Reported measurements

- ScVSe2O8 (P21/c, 48 atoms per cell, 298 K, diffraction): unit cell volume (lab-measured) 644 Å³
- H6C6BrN (P21/m, 28 atoms per cell, 120 K, diffraction): unit cell volume (lab-measured) 320.1 Å³
- RbCl (fcc, Fm-3m, Z = 4, 298 K): unit cell volume (lab-measured) 286.2 Å³
- GeTe (NaCl type, Fm-3m, Z = 4, 873 K, stoichiometric, high-temperature cubic modification): unit cell volume (lab-measured) 218.2 Å³
- ScCu (Pm-3m, 2 atoms per cell, diffraction): unit cell volume (lab-measured) 34.52 Å³
- Sm3S4 (Th3P4 type, I-43d, Z = 4): unit cell volume (lab-measured) 624.8 Å³
- C7H11 (P21/c, Z = 4, 173 K, diffraction): unit cell volume (lab-measured) 615.4 Å³
- Ni2SnZr (MnCu2Al type (Heusler), Fm-3m, Z = 4, X-ray powder diffraction): unit cell volume (lab-measured) 246.5 Å³